Simulation summary

- KNd(SO4)2·H2O in P21/c: r²SCAN C11 78.0 GPa, C12 30.3 GPa, C13 31.3 GPa, C22 41.8 GPa, C23 22.8 GPa, C33 81.7 GPa
- KPu2Br6 in P-31m: r²SCAN+U energy above the convex hull 0.0 meV/atom, calculated density 4.73 g/cm^3
- spinel CdCr2S4 in Fd-3m: r²SCAN cell volume per atom 19.4 Å^3/atom [experiment: volume 19.05 Å³/atom (diffraction)]
- filled skutterudite NdFe4Sb12 (111), outermost layer Fe (out of 4 Fe), subsurface 3 Sb (out of NdSb6) and 3 Sb: r²SCAN work function Φ 4.30 eV